Computed values

1. NiTi2Te4 (space group C2/m): DFT-PBE B0 63 GPa
2. KSc(CO3)2 (space group R-3, No. 148): r2SCAN+rVV10 B0 57 GPa
3. AlB2-type VB2 (space group P6/mmm, No. 191): DFT-PBEsol B0 300 GPa; vs expt.: bulk modulus = 286 GPa
4. In5GaSe6 (space group Cm): SevenNet-l3i5+D3(BJ) (machine-learned potential) B0 29 GPa
5. B2O3 (space group Cc, No. 9): r2SCAN+rVV10 B0 57 GPa; vs expt.: B2O3 (Cmc21): bulk modulus = 169 GPa (powder, synchrotron X-ray diffraction in a diamond anvil cell)
6. AcZn2GeSi (space group I4mm, No. 107): r2SCAN+rVV10 B0 79 GPa
7. Sc2AlN3 (space group P-3m1): DFT-PBEsol B0 226 GPa
8. MgTe (space group Fm-3m): DFT-PBEsol B0 50 GPa
9. tetragonal perovskite PbTiO3: DFT-PBEsol B0 82 GPa; vs expt.: bulk modulus = 82.4 GPa (tetragonal perovskite, 298 K, Birch-Murnaghan fit with K0' fixed at 4, high-pressure X-ray diffraction)
10. RuO2 (space group P4_2/mnm, No. 136): DFT-PBEsol B0 285 GPa; vs expt.: bulk modulus = 270 GPa (rutile, K' assumed 4)
11. LuAuCd (space group P-62m): DFT (r2SCAN) B0 93 GPa
12. TaCo2Ag (space group P4/mmm, No. 123): MACE-MPA-0 (machine-learned potential) B0 209 GPa